Computed values

Q: What does DFT-HSE06 give for Li(Sr) in ferroelectric Nb2Bi2SrO9?
A: The (1−/1+) level relative to the valence band maximum is 0.85 eV and the (1−/1+) level's depth below the conduction band minimum is 2.79 eV.

Task: estimate the r2SCAN+rVV10 result for Sr4P3 (I-43d, #220).
Answer: mean Bader basin volume V_Bader of Sr 19.8 Å³ and mean Bader basin volume V_Bader of P 38.8 Å³

Q: What does DFT (LDA) give for neutral V(Nb) in LaGe2NbO8 (I-4, #82) (60-atom cell)?
A: The total magnetic moment per cell is 3.001 Bohr magnetons and the maximum spin magnetic moment on a single atom is 0.362 Bohr magnetons.

Task: estimate the DFT-r2SCAN result for Hf4CO (I4_1md, #109).
Answer: average interband contribution to Im(ε) in the 800–2500 nm range 25

Q: What does DFT-r2SCAN give for MoPuB4 (Pbam, #55)?
A: The unscreened plasma frequency is 1.10 eV, the √⟨v_F²⟩ is 1.04 ×10⁵ m/s, the ρ_0 × λ is 49.0 ×10⁻¹⁶ Ω m², the smallest principal plasma frequency is 0.40 eV, the largest principal plasma frequency is 1.53 eV and the ρλ product along the best axis is 27.1 ×10⁻¹⁶ Ω m².

Q: What does r2SCAN+rVV10 give for the Ni3Se2(10-11) [R32]/ZrTe3(001) [P2_1/m] interface?
A: The work of separation (WoS) is 0.54 J/m2, the closest atomic contact across the interface is 2.61 Å and the work function of Ni3Se2 minus that of ZrTe3 is -0.22 eV.

Task: estimate the r2SCAN+rVV10 result for CaZrSb2 (R3m).
Answer: reflectance at 450 nm 40 %, reflectance at 550 nm 34 %, reflectance at 633 nm 32 % and reflectance at 650 nm 32 %

Q: What does DFT (LDA) give for tetradymite (Bi2Te2S) (R-3m, #166)?
A: The calculated VBM–CBM gap is 0.19 eV.
Experiment gives it a band gap of 0.22 eV (polycrystal, from the Seebeck coefficient against temperature).